DFT results

PbFCl-type SmOCl, temp. 600 K by r2SCAN -> phonon frequency below which 50% of the heat is carried for a grain size of 100 nm 99 cm⁻¹, phonon frequency below which 90% of the heat is carried for a grain size of 100 nm 428 cm⁻¹
Hf4NiSi (space group I422) by MACE-MPA-0 (machine-learned potential) -> polycrystalline shear modulus in the Voigt-Reuss-Hill approximation 57.53 GPa, Hill-averaged Young's modulus 151.8 GPa, C11 212.7 GPa, C12 114.8 GPa, C13 101.7 GPa, C33 199.8 GPa
Zr2Zn2Ga (space group C2/m) by r2SCAN -> mean Bader effective charge QB of Zr 1.35 e, mean Bader effective charge QB of Zn -0.93 e, mean Bader effective charge QB of Ga -0.84 e
LaWN3 (space group R3c), at 300 K by r2SCAN -> cutoff frequency for 50% of the phonon heat transport 79 cm⁻¹, cutoff frequency for 90% of the phonon heat transport 347 cm⁻¹
Ba2Cu3AmO6 (space group P4/mmm) by r2SCAN+U -> principal EFG component Vzz at the Ba site 14.2 ×10²¹ V/m², Ba-site field-gradient asymmetry parameter 0.01, absolute value of eQV_zz/h at the barium nucleus 81.1 MHz, Ba NQR frequency ν_NQR (highest line) 40.6 MHz
In3Te2 (space group P4/nmm) by r2SCAN+rVV10 -> calculated band gap Eg 0.00 eV
Be4SeO7 (space group P63mc) by r2SCAN -> shear modulus of elasticity 136 GPa, E-modulus 334 GPa
VIr3 (space group P63/mmc) by r2SCAN -> volume per atom 13.8 Å³ per atom; vs experiment: VIr3 (Pm-3m): volume = 13.85 Å³/atom (diffraction)
A15 Mo3Sn by PBEsol + SOC -> SC gap 0.12 meV, London magnetic penetration depth 46 nm, ξ 650 nm, renormalized Sommerfeld coefficient γ0(1 + λep) 7.9 mJ/(K² mol of formula units), total density of states at EF (spin up + spin down) 0.58 per eV per atom, plasma frequency ωp 5.2 eV
FrY2CuS4 (space group Cmcm) by r2SCAN -> n(Y 4d) per atom summed over filled states 1.8, n(Cu 3d) per atom summed over filled states 9.7, centre of gravity of the occupied Cu 3d states with respect to the top of the valence band -1.78 eV, n(S 3p) per atom summed over filled states 4.9, centre of gravity of the occupied S 3p states with respect to the top of the valence band -3.00 eV
KNa2NpI6 (space group R3) by r2SCAN+rVV10 shifted to the HSE06 gap -> direct absorption edge (α = 1 μm⁻¹) 4.63 eV, calculated E_onset − Eg 1.02 eV, direct absorption edge (α = 10 μm⁻¹) 4.76 eV, α at 589 nm (direct transitions only) 0.00 per μm, η_max of an ideal 0.5 μm thick solar cell (direct transitions only) 0.1 %
Cs3ZnH5 (space group I4/mcm), interstitial H, in equilibrium with the phases into which the crystal would decompose by r2SCAN with HSE06 band edges -> defect formation energy with EF halfway between the VBM and CBM 1.19 eV